Calculated properties

* LiVO3 in Cmce: r2SCAN+rVV10 average volume per atom 13.3 Å^3/atom
* CaPbCl4 in P4/mmm: r2SCAN+rVV10 average volume per atom 26.4 Å^3/atom
* trigonal CsNaTl2W2O8 in P-3m1: HSE06 hybrid DFT average volume per atom 19.5 Å^3/atom
* monoclinic Cs2Zn3TeS3 in C2: HSEsol average volume per atom 27.5 Å^3/atom
* B20 osmium monosilicide: PET-MAD-S 1.6 (machine-learned potential) average volume per atom 13.4 Å^3/atom [experiment: volume = 13.22 Å³/atom (diffraction)]
* C15 CaIr2: r2SCAN meta-GGA average volume per atom 17.8 Å^3/atom
* LiAu3 in Pm-3m: LAK average volume per atom 18.0 Å^3/atom [experiment: volume = 15.68 Å³/atom (diffraction)]
* NaCuZrTe3 in Pnma: r2SCAN+rVV10 average volume per atom 26.9 Å^3/atom
* tetragonal RbTlBr4 in I41/a: r2SCAN meta-GGA average volume per atom 39.1 Å^3/atom
* monoclinic thulia: DFT (PBEsol) average volume per atom 12.7 Å^3/atom [experiment: Tm2O3 (Ia-3): volume = 14.43 Å³/atom (diffraction)]
* rhombohedral La5Mg in R32: r2SCAN meta-GGA average volume per atom 34.8 Å^3/atom
* tetragonal strontium lanthanum gallate (SrLaGaO4) in I4mm: r2SCAN meta-GGA average volume per atom 13.3 Å^3/atom